Calculated properties

Cs2GeCl6 in Fm-3m, Ba on Cs's site, in the growth that favours it most; r2SCAN+rVV10 with HSE06 band edges (remark: further charges may be stable); E_form (E_F at midgap) -0.24 eV
FeAsP in P21/c; r2SCAN + spin-orbit coupling; valence-band spin-splitting energy 0.00 meV; linear-in-k valence-band spin-splitting parameter 0.00 eV Å; spin-orbit-induced spin splitting in the conduction band 0.00 meV; conduction band spin splitting parameter α_c 0.00 eV Å
La2CoGaO6 in R-3; HSE; calculated energy band gap 3.68 eV
Zr36Ni11N12I in Pmm2; r²SCAN; rigidity modulus 81 GPa; modulus of elasticity in tension 209 GPa
yttrium iron garnet (Y3Fe5O12); r²SCAN; volume 11.9 Å³ per atom [measured: volume = 11.85 Å³/atom (diffraction)]
Ca10Bi4O3 in I4/mmm, (103) slab, CaO termination above Ca and Ca and, on the other side, Bi termination above Ca; r2SCAN+rVV10; average surface formation energy 0.62 J/m^2; isotropic part of the mean tensile surface stress 1.0 N/m
ordered BeSn0.5Ge0.5P2 in I-4; QSGW with the vertex; QP energy gap at the vertex-corrected QSGW level 1.87 eV; minimum direct band gap from QSGW with vertex corrections 2.06 eV
BeGa2SiN4 in I-42m; r²SCAN; bulk elastic modulus 213 GPa
Cu2MnO5 in P-1; r2SCAN+U; stiffness matrix element C24 -32.1 GPa; stiffness matrix element C25 20.1 GPa; stiffness matrix element C26 24.0 GPa; stiffness matrix element C34 -27.6 GPa; stiffness matrix element C35 49.2 GPa; stiffness matrix element C36 -8.1 GPa
GaAl2N3 in Cm, interstitial N, in the growth that favours it most; r2SCAN with HSE06 band edges (remark: further charges may be stable); defect formation energy at the valence band maximum (q = +3) 2.63 eV; defect formation energy at the valence band maximum (q = +2) 3.03 eV; defect formation energy at the valence band maximum (q = +1) 3.58 eV; defect formation energy at the valence band maximum (q = 0) 5.58 eV; defect formation energy at the valence band maximum (q = -1) 8.65 eV; defect formation energy at the valence band maximum (q = -3) 18.83 eV
Rb2TcBrCl5 in I4mm; r2SCAN+rVV10; mean Tc spin magnetic moment including the spin polarization it induces 3 μ_B
KAg2FeV2O8 in P-3, neutral V-on-Ag antisite, 42-atom cell; HSE (remark: not the ground state); calculated HOMO-LUMO energy gap ΔE_HL 0.178 eV; net spin magnetic moment per cell 15 μ_B; maximum local spin moment 3.800 μ_B